Calculated properties

DFT (r2SCAN) predicts that TaCuSi2 [P4/nmm] has a formation energy of -0.36 eV atom⁻¹. DFT (r2SCAN) predicts that VAl [Cmmm] has a formation energy of -0.31 eV atom⁻¹. DFT (r2SCAN) gives Ba₃SeO₆ [R3̄] a formation energy of -2.23 eV atom⁻¹. MS-PBEl gives AlCu [P21/m] (remark: doubtful: it includes the strain energy of another functional's geometry) a formation energy of -0.22 eV atom⁻¹. In experiments on AlCu (η2, C2/m), the formation enthalpy is -39.9 kJ/mol, or -0.207 eV/atom. DFT (r2SCAN) predicts that Sc6CuZn3 [P21/m] has a formation energy of -0.26 eV atom⁻¹. r2SCAN0 gives titanite-type CaSi2O5 [C2/c] a formation energy of -3.18 eV atom⁻¹. Measurements on CaSi2O5 (P-1) find a formation enthalpy of -2483 kJ/mol (by high-temperature oxide melt calorimetry). DFT (r2SCAN) predicts that MgNiPt₂ [P4/mmm] has a formation energy of -0.52 eV atom⁻¹. r2SCAN+rVV10 predicts that LiInTe₂ [Pna2₁] has a formation energy of -0.74 eV atom⁻¹. DFT (r2SCAN) predicts that ZnSb₂ [C2/c] has a formation energy of -0.09 eV atom⁻¹. MS1 gives ZrTaPt [P4/nmm] a formation energy of -0.53 eV atom⁻¹. r2SCAN+U gives LiY₂FeO₆ [R3̄] a formation energy of -2.72 eV atom⁻¹. DFT (r2SCAN) predicts that ScGaY2N4 [Cmmm] has a formation energy of -1.40 eV atom⁻¹. DFT (r2SCAN) gives Mg₄CuAu₃ [R3̄m] a formation energy of -0.48 eV atom⁻¹. DFT (r2SCAN) gives Nb₄CrSi₃ [I4/mcm] a formation energy of -0.64 eV atom⁻¹. DFT (r2SCAN) gives Ag5H4F [R-3m] a formation energy of 0.00 eV atom⁻¹. DFT-LDA gives YNi2Ge2 [P4/nmm] (remark: doubtful: it includes the strain energy of another functional's geometry) a formation energy of -0.70 eV atom⁻¹.